{"compound": "orthorhombic Ba2AuPaTe5", "space_group": "Cmc2_1", "method": "r2SCAN+rVV10", "number of 5p electrons per barium atom in filled states": 6.0, "occupied Ba 5p band center relative to the valence band maximum [eV]": -13.41, "number of 5d electrons per gold atom in filled states": 9.7, "occupied Au 5d band center relative to the valence band maximum [eV]": -4.19, "number of 6d electrons per protactinium atom in filled states": 2.9, "number of 5f electrons per protactinium atom in filled states": 1.7}
{"compound": "monoclinic Y5Ru", "space_group": "C2/m", "method": "r2SCAN", "formation energy from the elements [eV/atom]": -0.12}
{"compound": "monoclinic ZnZrNb2O8", "space_group": "P2", "method": "r2SCAN", "volume [Å³/atom]": 11.7}
{"compound": "beta-TeO2", "space_group": "Pbca", "method": "HSE06+D3", "computed band gap Eg [eV]": 3.45, "measured": "optical gap 3.7 eV (optical absorption)"}